Simulation summary

Task: estimate the r2SCAN result for copper aluminum disulfide [#115].
Answer: volume 18 Å^3/atom
Experiment gives CuAlS2 (I-42d) a volume of 18.57 Å³/atom (diffraction).

Task: estimate the HSE06 result for Cu₃Zn [#194].
Answer: volume 12 Å^3/atom

Q: What does r2SCAN+rVV10 give for Rb3Br2Cl [P-3m1]?
A: The volume is 38 Å^3/atom.

Q: What does r2SCAN give for Ti2IrAu2 [Cmmm]?
A: The volume is 17 Å^3/atom.